monoclinic Sr<sub>2</sub>FeAl<sub>3</sub>O<sub>8</sub> (P2<sub>1</sub>)
functional: r2SCAN
volume per atom: 14.0 Å³/atom

orthorhombic Ta<sub>2</sub>Nb<sub>2</sub>Pd (Fmmm)
functional: r2SCAN
volume per atom: 17.3 Å³/atom

L13 Pt<sub>3</sub>Cu
functional: r²SCAN-L
volume per atom: 14.8 Å³/atom

hexagonal Hf<sub>3</sub>Pd<sub>2</sub>AuAl<sub>3</sub> (P-62m)
functional: r2SCAN
volume per atom: 17.7 Å³/atom

tetragonal Ru<sub>6</sub>CoSi<sub>7</sub> (P4/mmm)
functional: PBEsol
volume per atom: 12.1 Å³/atom

hexagonal LaMgCu<sub>2</sub> (P6<sub>3</sub>/mmc)
functional: r2SCAN
volume per atom: 20.9 Å³/atom

NaGaO2 (I-42d), -1% biaxial strain in the (100) plane
functional: r2SCAN
volume per atom: 12.7 Å³/atom
experimental value: unstrained NaGaO2 (Pna21): volume 13.12 Å³/atom (diffraction)

rhombohedral C<sub>5</sub>As<sub>4</sub> (R3c), at p = 4 GPa
functional: r²SCAN+rVV10
volume per atom: 13.0 Å³/atom